Simulation summary

Zr₂Cu₆Be₁₁ (R3m); r2SCAN; magnetic moment per atom: 0.00 μB/atom
PdAu₂Al₆ (Immm); r2SCAN; density: 6.86 g/cm3; ΔE vs. competing phases: 4 meV atom⁻¹; cohesive energy of the solid: 4.15 eV atom⁻¹; DOS at the Fermi level: 0.31 per eV per atom
CdHgS₂ (P3m1); LAK; average volume per atom: 27.2 Å³ per atom
Cd₂HgTe₃ (I4̄m2); HSE06@PBE (remark: doubtful: the k-mesh, or the interpolation on it, may be too coarse); calculated minimum vertical band gap: 0.873 eV
Zn₂SiTe₄ (I4̄); r2SCAN; magnetic moment per atom: 0.00 μB/atom
NiAs-type SnCu (P63/mmc), at 2 GPa; PBEsol; average volume per atom: 17.9 Å³ per atom [observed: SnCu (P63/mmc) at ambient pressure: volume = 19.33 Å³/atom (diffraction)]
TiSSe (P3m1), sheet, thickness 1 layer; PBE+D3(BJ) (remark: doubtful); work function φ: 5.46 eV
LiIn (Fd-3m); r2SCAN; density: 5.08 g/cm3; cohesive energy of the solid: 2.35 eV atom⁻¹; DOS at the Fermi level: 0.16 per eV per atom [observed: density = 5.158 g/cm³ (single crystal, 293 K)]
La₃B₁₂O₂ (I4/mmm); PBE; density: 5.02 g/cm3; cohesive energy of the solid: 6.50 eV atom⁻¹; DOS at the Fermi level: 0.22 per eV per atom
Nb₃Ni₇B₂ (R3̄m); r2SCAN; magnetic moment per atom: 0.00 μB/atom
W₂MoS₄Se₂ (Cm), sheet, 2L; PBE+D3(BJ); cleavage energy E_cl: 0.57 J m⁻²
Mo2(OH)Cl5 (Pm); r2SCAN+rVV10; density: 3.44 g/cm3; cohesive energy of the solid: 3.86 eV atom⁻¹
rhombohedral potassium niobate; r2SCAN; max. k_t²: 56.2 %; maximum longitudinal piezoelectric stress coefficient: 7.36 C/m2
Ta₂NbN₃S₃ (Pmmn); r2SCAN; effective mass of electrons: 0.59 m₀
CsCrF3 (Cc); r2SCAN+rVV10; enthalpy of formation: -2.90 eV atom⁻¹
ScIr₃B₂ (P6̄2m); r2SCAN; density: 13.88 g/cm3; cohesive energy of the solid: 6.98 eV atom⁻¹; DOS at the Fermi level: 0.14 per eV per atom
layered perovskite NaLaTiO₄; a calculation of effective masses (r2SCAN on HSE06's structure, without spin-orbit coupling); average hole effective mass (r2SCAN): 7.23 m₀; electron density-of-states effective mass: 2.47 m₀; m*_e along the lightest axis: 0.61 m₀; vertical energy gap from the conduction band edge to the next band up: 0.00 eV; m*_DOS,h: 13.85 m₀; hole effective mass in the lightest direction: 4.98 m₀
lithium orthoniobate (P2/c), ion: Li, by: vacancy, directions: 1; a learned potential (on structures that it relaxed and DFT didn't); activation energy for Li vacancy hopping (machine-learned force field): 0.47 eV
CsRb2KS4 (P31m); GW (G₀W₀@HSE06); calculated E_g: 4.27 eV
cesium tetrafluoroaluminate (P6̄2m); r2SCAN+rVV10; enthalpy of formation: -3.70 eV atom⁻¹
wurtzite MgSe (P63mc); GW (G₀W₀@PBEsol); calculated E_g: 3.99 eV [observed: MgSe (zinc blende, F-43m): band gap = 4.05 eV (300 K)]
CoBeB (Pnma); PBE; enthalpy of formation: -0.18 eV atom⁻¹
CuAu-ordered GaAlN2 (P-4m2), +0.8% biaxial strain in the (001) plane; HSE06; calculated minimum vertical band gap: 4.139 eV
Na₃Ag₃Sb₂ (R3̄m); PBE; density: 4.99 g/cm3; ΔE vs. competing phases: 2 meV atom⁻¹; cohesive energy of the solid: 2.30 eV atom⁻¹